First-principles data

Compound, Symmetry, System, Method, Remark, Result, observed
tetragonal Ca2Pd3Ga4Si, "P-4m2, #115", -, r2SCAN, -, ε2^inter(0.5 eV) 71; ε2^inter(0.75 eV) 57; ε2^inter(1 eV) 52; ε2^inter(1.25 eV) 22; ε2^inter(1.5 eV) 15; ε2^inter(2 eV) 12, -
tetragonal BaMg4Si3, "P4/mmm, #123", n-type carriers, r2SCAN+SOC, "The undoped crystal's own electrons and holes change the coefficient by 10 μV/K or more up to 10²⁰ per cm³ at 300 K, up to 10²⁰ at 600 K and up to 10²⁰ at 900 K, and the second set's often at heavier doping and lower temperature too. Those values, of which some even have their sign reversed, hang on the overlap, and on giving electrons and holes the same relaxation time. r2SCAN can close a real gap. HSE06 gives these bands no gap", thermoelectric power at 900 K and a carrier density of 1e+18 cm⁻³ 42 μV/K; thermoelectric power at 900 K and a carrier density of 1e+19 cm⁻³ 41 μV/K; thermoelectric power at 900 K and a carrier density of 1e+20 cm⁻³ 28 μV/K; thermoelectric power at 900 K and a carrier density of 1e+21 cm⁻³ -53 μV/K, -
tetragonal C16H6O10Ti2, "I4122, #98", -, r2SCAN+rVV10, -, O 2p electron count per atom (filled states) 4.7; barycentre of the filled part of the O 2p band referenced to the valence band edge Ev -3.23 eV, -
orthorhombic Ba2La2Se5, "Cmce, #64", -, r2SCAN+rVV10, -, rms vibrational amplitude of barium along a single axis at T = 0 K 0.040 Å; rms vibrational amplitude of lanthanum along a single axis at T = 0 K 0.037 Å; rms vibrational amplitude of selenium along a single axis at T = 0 K 0.045 Å, -
BeO(11-20) [P63mc] with a Mo(110) [Im-3m] overlayer, -, -, r2SCAN+rVV10, -, shortest interfacial contact distance 2.25 Å; interfacial dipole 0.963 eV, -
cubic Sr2TmReO6, "Fm-3m, #225", -, r2SCAN, -, average net Bader charge per Sr atom 1.64 e; average net Bader charge per Tm atom 2.14 e; average net Bader charge per Re atom 2.59 e; average net Bader charge per O atom -1.34 e, -
tetragonal Li2CaSiO4, "I-42m, #121", n-type carriers, HSE06+SOC, -, maximum PF/τ at 300 K 3.0 ×10¹⁰ W/(m K² s); maximum PF/τ at 600 K 8.0 ×10¹⁰ W/(m K² s); maximum PF/τ at 900 K 15 ×10¹⁰ W/(m K² s), -
orthorhombic CaGa2O4, "Pna21, #33", n-type carriers, r2SCAN+SOC, -, thermoelectric power at 300 K and a carrier density of 1e+18 cm⁻³ -366 μV/K; thermoelectric power at 300 K and a carrier density of 1e+19 cm⁻³ -180 μV/K; thermoelectric power at 300 K and a carrier density of 1e+20 cm⁻³ -53 μV/K, -
tetragonal Mg2Cd3S5, "I-4m2, #119", -, r2SCAN, -, volume per atom 24.2 A^3/atom, -
CaCO3-IIIb, -, -, r2SCAN, -, volume per atom 11.7 A^3/atom, CaCO3 (R-3c): volume = 12.27 Å³/atom (diffraction)
non-crystalline Hf0.57Al0.31Ti0.06Zr0.06O1.84, -, -, r2SCAN+rVV10, a learned potential made the glass, isochoric specific heat capacity from harmonic phonons at 100 K 0.133 J/g·K; isochoric specific heat capacity from harmonic phonons at 150 K 0.206 J/g·K; isochoric specific heat capacity from harmonic phonons at 200 K 0.266 J/g·K; isochoric specific heat capacity from harmonic phonons at 250 K 0.312 J/g·K; isochoric specific heat capacity from harmonic phonons at 300 K 0.347 J/g·K; isochoric specific heat capacity from harmonic phonons at 400 K 0.393 J/g·K, -
triclinic C7H3Cl2NO4, "P-1, #2", -, r2SCAN+rVV10, -, hull distance 394 meV/atom; cohesive energy per atom 5.00 eV/atom; ρ_calc 1.87 g/cm³, -
wurtzite-kesterite Ag2ZnSnS4, -, -0.75% biaxial strain in the (001) plane, HISS+SOC, -, calculated band-gap energy 2.45 eV, -
Y2CoCdC, P4/mmm, -, r2SCAN, -, magnetic moment 0.00 μB/atom, -
rhombohedral KBrO3, "R3m, #160", -, HSE06, -, electronic dielectric constant 2.65; refraction index 1.63; birefringence magnitude 0.132; reflectance in the transparent region below the gap 0.057; electronic part of the polarisability (αel) 7.18 Å³ per formula unit, "refractive index = 1.54 (rhombohedral, single crystal, at 589 nm, along c)"
K2PbZr3O8, R3m, -, r2SCAN, -, conduction-band density-of-states effective mass 2.9 m₀; electron effective density of states (Nc) at 300 K 1.2e+20 cm⁻³; gap to the next-higher conduction band 0.00 eV; mh* 2.1 m₀; hole DOS mass mdh 5.5 m₀; effective valence band density of states (300 K) 3.3e+20 cm⁻³, -
orthorhombic BiMg2O2(AsO4), "Cmcm, #63", -, r2SCAN shifted to the HSE06 gap+SOC, -, "n (E ∥ a, λ = 589 nm) 1.93; index of refraction along b at a wavelength of 589 nm 1.87; refractive index for 589 nm light polarised parallel to the c-axis 1.97", -
monoclinic Tl3TmSc2Te6, "C2/m, #12", -, r2SCAN+rVV10 shifted to the HSE06 gap, 4f levels left out, calculated offset of the absorption onset above the band gap 1.10 eV; energy at which direct absorption first reaches 10 per micrometre 2.28 eV; α at 589 nm (direct transitions only) 2.2 per μm; ideal solar cell efficiency for a 0.5 μm thick absorber with direct absorption only 8.2 %, -
monoclinic La4SbAsSe2, "P2/m, #10", -, r2SCAN+rVV10, -, "L* value 60; CIE 1976 a* coordinate -5; CIELAB b* (+ yellow, − blue) -1; CIELAB chroma C* 5", -
trigonal SrMg2N2, "P-3m1, #164", substitutional carbon on the nitrogen site (C_N), r2SCAN with HSE06 band edges, -, ZPL for capture of a valence-band hole (initial charge state -1) 1.47 eV; structural relaxation energy after a defect of charge -1 captures a hole 0.51 eV; mean phonon energy of the q → q + 1 hole-capture transition with q = -1 52 meV; Huang–Rhys factor (lower bound) for hole capture in the -1 charge state 9.9; classical activation barrier to radiationless hole capture at a centre of charge -1 0.45 eV; emission peak energy for radiative hole capture in charge state -1 0.96 eV, -
Ca(VO)2(PO4)2·4H2O, P1, -, r2SCAN+U, -, magnetic moment 0.07 μB/atom, -
tetragonal Ti4Pd4Au3 (001), "I4/mmm, #139", 15.7 Å film, LDA, doubtful: it includes the strain energy of another functional's geometry, surface formation energy 2.49 J/m², -
trigonal IrGe4, "P3121, #152", -, "Eliashberg theory (on r2SCAN's linear response, with PBEsol's spin-orbit correction)", -, "r2SCAN electronic specific heat coefficient γ, including any spin-orbit correction 4.28 mJ/(mol K²); superconducting transition temperature from anisotropic Eliashberg theory in r2SCAN, including any correction for spin-orbit coupling 1.0 K; total EPC strength 0.47; Tc (isotropic Migdal–Eliashberg) 0.8 K; defect-free London length λL 122 nm; ξ0 (clean limit, r2SCAN + any SOC correction) 383 nm", -
orthorhombic BaSn2Bi, "Cmcm, #63", -, r2SCAN+rVV10, -, volume-normalized absorption cross section of a small nanosphere in water (400–700 nm) 13 μm²/μm³; volume-normalized absorption cross section of a small nanosphere in water (700–1350 nm) 4.7 μm²/μm³, -